| Formula | Symmetry | System | Functional | Result | experimental value |
|---|---|---|---|---|---|
| BaAc$_{2}$PtO$_{5}$ | No. 127 | element: Ba | r2SCAN, harmonic | upper bound over lower bound of the lowest forbidden phonon frequency range (DFT-r2SCAN, 1 if there is none) 1.29; r2SCAN-calculated energy of zero-point motion 45.1 meV atom⁻¹; entropy of lattice vibrations at 298 K at the r2SCAN level 273.6 J/(mol K); barium phonon band centre ω$_{av}$ (r2SCAN) 68 1/cm; barium mean force constant ⟨F⟩ calculated with r2SCAN 50 N/m; one-dimensional root-mean-square displacement of barium at 0 K from r2SCAN 0.0461 Å | - |
| B1 lead monoselenide (PbSe) | - | - | PET-OMAD-S (machine-learned potential) | directionally averaged linear coefficient of thermal expansion (CTE) at 300 K 22.03 ppm/K; overall Grueneisen parameter (T = 300 K) 2.196; C$_{p}$ at 300 K 51.36 J/(mol K); standard entropy at 298.15 K 105.38 J/(mol K) | linear thermal expansion coefficient = 19.4 10⁻⁶/K (cubic, 300 K), Grüneisen parameter = 2 (powder, 298 K, thermodynamic), heat capacity = 50 J/(mol K) (cubic, single crystal), standard entropy = 24.5 cal/(mol K) (NaCl type, 298 K) |
| chalcopyrite silver aluminum ditelluride (AgAlTe2) | - | - | PET-OMAD-S (machine-learned potential) | lowest optical-branch frequency at the BZ center (negative for an imaginary mode) 29.63 1/cm; directionally averaged linear coefficient of thermal expansion (CTE) at 300 K 5.726 ppm/K; overall Grueneisen parameter (T = 300 K) 0.624; C$_{p}$ at 300 K 94.72 J/(mol K); standard entropy at 298.15 K 167.44 J/(mol K) | - |
| half-Heusler MgPtSb | F-43m | - | PET-OMAD-S (machine-learned potential) | lowest optical-branch frequency at the BZ center (negative for an imaginary mode) 137.2 1/cm; directionally averaged linear coefficient of thermal expansion (CTE) at 300 K 13.17 ppm/K; overall Grueneisen parameter (T = 300 K) 1.969; C$_{p}$ at 300 K 72.72 J/(mol K); standard entropy at 298.15 K 110.13 J/(mol K) | - |
| dimanganese boride (Mn2B) | No. 140 | - | GGA-PBEsol | lowest optical-branch frequency at the BZ center (negative for an imaginary mode) 242.6 1/cm; directionally averaged linear coefficient of thermal expansion (CTE) at 300 K 6.545 ppm/K; overall Grueneisen parameter (T = 300 K) 1.755; C$_{p}$ at 300 K 60.09 J/(mol K); standard entropy at 298.15 K 51.24 J/(mol K) | standard entropy = 66.4 J/(mol K) (tetragonal, 298 K) |
| RuOsB$_{2}$ | No. 44 | element: Ru | PBEsol, harmonic, at constant volume | harmonic lattice specific heat at 298 K computed with the PBEsol functional 72.8 J/(mol K) | - |
| CaMg2Bi2 | P-3m1 | - | GGA-PBEsol | lowest optical-branch frequency at the BZ center (negative for an imaginary mode) 57.77 1/cm; directionally averaged linear coefficient of thermal expansion (CTE) at 300 K 15.60 ppm/K; α$_{⊥c}$(300 K) 13.59 ppm/K; c-axis coefficient of thermal expansion (CTE) at 300 K 19.62 ppm/K; overall Grueneisen parameter (T = 300 K) 1.321; C$_{p}$ at 300 K 121.65 J/(mol K) | - |
| Ni3Ti-type TiPt$_{3}$ | - | - | PBEsol, quasi-harmonic to first order, at constant pressure, with the electrons' part, if any | C$_{p}$ at 300 K (PBEsol) 98.4 J/(mol K) | - |
| Ti$_{3}$RhH$_{4}$ | No. 123 | - | a learned potential, harmonic, on a structure that the potential relaxed and DFT didn't | ω$_{upper}$/ω$_{lower}$ of the lowest phonon gap (MLIP, 1 if none) 3.38; zero-point vibrational energy (ZPVE) from a machine-learning interatomic potential 139.0 meV atom⁻¹; S$_{vib}$ (298 K, MLIP) 112.0 J/(mol K) | - |
| NaZnAs | P4/nmm | - | GGA-PBEsol | directionally averaged linear coefficient of thermal expansion (CTE) at 300 K 22.45 ppm/K; overall Grueneisen parameter (T = 300 K) 1.425; C$_{p}$ at 300 K 73.95 J/(mol K); standard entropy at 298.15 K 111.57 J/(mol K) | - |
| KPt$_{2}$Te$_{2}$ | No. 166 | element: Te | a learned potential, harmonic, at constant volume, on a structure that the potential relaxed and DFT didn't | MLIP harmonic C$_{V}$(298 K) 120.5 J/(mol K) | - |
| oldhamite (calcium monosulfide) (CaS) | - | - | PBEsol, quasi-harmonic to first order, at constant pressure, with the electrons' part, if any | C$_{p}$ at 300 K (PBEsol) 46.8 J/(mol K) | heat capacity = 47.4 J/(mol K) (300 K) |
| full-Heusler LuNi$_{2}$Sn | - | - | GGA-PBEsol | lowest optical-branch frequency at the BZ center (negative for an imaginary mode) 98.05 1/cm; directionally averaged linear coefficient of thermal expansion (CTE) at 300 K 14.73 ppm/K; overall Grueneisen parameter (T = 300 K) 2.286; C$_{p}$ at 300 K 101.24 J/(mol K); standard entropy at 298.15 K 159.00 J/(mol K) | - |
| Hf2TiC2N | P-3m1 | - | GGA-PBEsol | standard entropy at 298.15 K 106.62 J/(mol K) | - |
| WC-type hafnium monosulfide (HfS) | - | - | PET-OMAD-S (machine-learned potential) | lowest optical-branch frequency at the BZ center (negative for an imaginary mode) 318.8 1/cm; directionally averaged linear coefficient of thermal expansion (CTE) at 300 K 7.053 ppm/K; overall Grueneisen parameter (T = 300 K) 1.490; C$_{p}$ at 300 K 44.96 J/(mol K); standard entropy at 298.15 K 53.88 J/(mol K) | - |
| ordered Sr$_{0.5}$Ca$_{0.5}$Tl$_{3}$ | No. 123 | - | a learned potential, quasi-harmonic to first order, at constant pressure, on a structure that the potential relaxed and DFT didn't | constant-pressure heat capacity at 300 K from a machine-learning potential 104.8 J/(mol K) | - |
| L21 YPd$_{2}$In | - | - | GGA-PBEsol | lowest optical-branch frequency at the BZ center (negative for an imaginary mode) 81.02 1/cm; directionally averaged linear coefficient of thermal expansion (CTE) at 300 K 15.31 ppm/K; overall Grueneisen parameter (T = 300 K) 2.503; C$_{p}$ at 300 K 102.04 J/(mol K); standard entropy at 298.15 K 174.96 J/(mol K) | - |
| ordered Sn$_{0.875}$Si$_{0.125}$ | No. 215 | - | GGA-PBEsol | C$_{p}$ at 300 K 23.88 J/(mol K); standard entropy at 298.15 K 41.17 J/(mol K) | - |
| layered LiCrO2 | R-3m | - | harmonic phonons (r2SCAN+U, with PBE+U's Born charges) | phonon heat capacity at 298 K in the harmonic approximation (r2SCAN+U) 72.8 J/(mol K) | - |
| NaCaBi | No. 62 | element: Na | PBEsol, harmonic | ω$_{upper}$/ω$_{lower}$ for the first phonon band gap (PBEsol, 1 if none) 1; PBEsol zero-point energy 20.9 meV atom⁻¹; vibrational entropy at 298 K (PBEsol) 130.8 J/(mol K); harmonic lattice specific heat at 298 K computed with the PBEsol functional 72.6 J/(mol K); normalized first moment of the Na partial phonon DOS (PBEsol) 124 1/cm; 1D u$_{rms}$ (Na, 298 K, PBEsol) 0.172 Å | - |
| Al$_{4}$ZrN$_{5}$ | No. 160 | - | PBEsol, quasi-harmonic to first order, at constant pressure, with the electrons' part, if any | C$_{p}$ at 300 K (PBEsol) 163 J/(mol K) | - |
| FrRa$_{2}$SbBr$_{2}$ | No. 164 | - | r2SCAN+rVV10, harmonic, at constant volume | constant-volume heat capacity at 298 K (r2SCAN, harmonic approximation) 148.2 J/(mol K) | - |
| LaCu$_{6}$P$_{2}$ | No. 123 | - | PBEsol, quasi-harmonic to first order, at constant pressure, with the electrons' part, if any | C$_{p}$ at 300 K (PBEsol) 217.8 J/(mol K) | - |
| KAg$_{2}$As | No. 129 | - | a learned potential, harmonic, on a structure that the potential relaxed and DFT didn't | ω$_{upper}$/ω$_{lower}$ of the lowest phonon gap (MLIP, 1 if none) 1.2; zero-point vibrational energy (ZPVE) from a machine-learning interatomic potential 21.4 meV atom⁻¹; S$_{vib}$ (298 K, MLIP) 173.6 J/(mol K) | - |